Benchmark for rock-salt HfN (Fm-3m)

Poisson's ratio: calculated: r²SCAN+D4 0.255; r²SCAN+rVV10 0.257; rSCAN 0.254; r2SCAN 0.256; BEEF-vdW 0.264; PBE0 0.255; r²SCAN+D3 0.256; r²SCAN0 0.255; LAK 0.256; RPBE 0.258; PBEsol 0.256; HSE06 0.254; LDA 0.258; PBE 0.256 | lab: 0.25 (cubic); 0.28 (sound velocity)
Lattice thermal conductivity at 300 K: calculated: r2SCAN 120 W/(m K) | lab: 21.6 W/(m K) (thermal conductivity); 21.65 W/(m K) (thermal conductivity)
Band gap: calculated: SG4 0.00 eV; HISS 0.00 eV; PBE 0.00 eV; HSE06 0.00 eV; PW91 0.00 eV; TPSS 0.00 eV; PBE+rVV10L 0.00 eV; LAK 0.00 eV; optB86b-vdW 0.00 eV; PBEsol 0.00 eV; MS-PBEl 0.00 eV; r2SCAN 0.00 eV; LDA 0.00 eV; GW (G₀W₀@PBE) 0.00 eV | lab: 0 eV (a metal, no gap)
Shear modulus: calculated: SOGGA11 189.1 GPa; MACE-MPA-0 (machine-learned potential) 128.6 GPa; r2SCAN 167 GPa; PBEsol 169.9 GPa; PET-MAD-S 1.6 (machine-learned potential) 130.4 GPa; PBE0 169 GPa; TPSS 159.2 GPa; RPBE+SOC 145.7 GPa; revTPSS 162 GPa; RPBE 149 GPa; PW91 157.3 GPa; rev-vdW-DF2 161.7 GPa; LDA 177.9 GPa; LAK 160 GPa | lab: 202 GPa (cubic); 141 GPa (isotropic average)
C11: calculated: PBE 587.7 GPa; PBEsol 650.5 GPa; LAK 593.2 GPa; rSCAN 638.1 GPa; HSE06 618.8 GPa; r2SCAN 629.4 GPa; PBE0 626 GPa; B3LYP 566 GPa; rev-vdW-DF2 622 GPa; LDA 691.8 GPa; MS2 646 GPa; PBE+SOC 575.9 GPa; HSE06+D3 684 GPa; BEEF-vdW 581 GPa | lab: 679 GPa (rock salt)
Thermal expansion at 300 K: calculated: PBE 6.785 10⁻⁶/K; r²SCAN, quasi-harmonic to first order 6.9 10⁻⁶/K; PBEsol 6.06 10⁻⁶/K; PET-OMAD-S (machine-learned potential) 5.418 10⁻⁶/K; r2SCAN 6.9 10⁻⁶/K | lab: 6.9 10⁻⁶/K (293 to 1373 K, porosity 3.1%); 7 10⁻⁶/K; 6.6 10⁻⁶/K (NaCl type)
Young's modulus: calculated: WC 412.7 GPa; optB88-vdW 393.9 GPa; PBE 394.7 GPa; rVV10 364 GPa; r2SCAN 419.4 GPa; HSE06+D3 458 GPa; LDA 447.9 GPa; PBEsol 427.4 GPa; r²SCANh 425 GPa; revPBE+D3 411 GPa; LAK 403 GPa; SCAN 418.4 GPa; MACE-MPA-0 (machine-learned potential) 335.1 GPa; PBE0 425 GPa | lab: 420 GPa (ceramic, 298 K, stoichiometric, porosity unknown); 530 GPa (fcc); 498 GPa (rock salt, orientation average from single-crystal elastic constants); 411 GPa (rock salt)
Resistivity at 300 K: calculated: PBEsol + SOC 11 μΩ cm; PBEsol 11 μΩ cm; the Boltzmann equation for a metal (on r²SCAN's electron-phonon coupling, with PBEsol's spin-orbit correction) 16.33 μΩ cm; r2SCAN 15.83 μΩ cm | lab: 33 μΩ cm (295 K, handbook value); 32 μΩ cm (NaCl type)
Bulk modulus: calculated: WC 286 GPa; PET-MAD-S 1.6 (machine-learned potential) 232 GPa; PBE0 290 GPa; revPBE 260.7 GPa; SevenNet-0 (machine-learned potential) 280.4 GPa; CHGNet 0.3.0 (machine-learned potential) 248.3 GPa; MS2 294.7 GPa; PBE 270.4 GPa; PBEsol 292.1 GPa; LDA 309.4 GPa; LAK 276.7 GPa; BLYP 246 GPa; HSE06 287.1 GPa; OFR2 291 GPa | lab: 260 GPa; 306 GPa (rock salt)
Heat capacity at 300 K: calculated: r²SCAN, quasi-harmonic to first order, at constant pressure, with the electrons' part, if any 41 J/(K mol HfN); PBEsol 40.02 J/(K mol HfN); r2SCAN 40.54 J/(K mol HfN); PET-OMAD-S (machine-learned potential) 39.4 J/(K mol HfN); PBE 40.9 J/(K mol HfN) | lab: 40.4 J/(mol K) (heat capacity); 39.4 J/(mol K) (heat capacity, 298.15 K)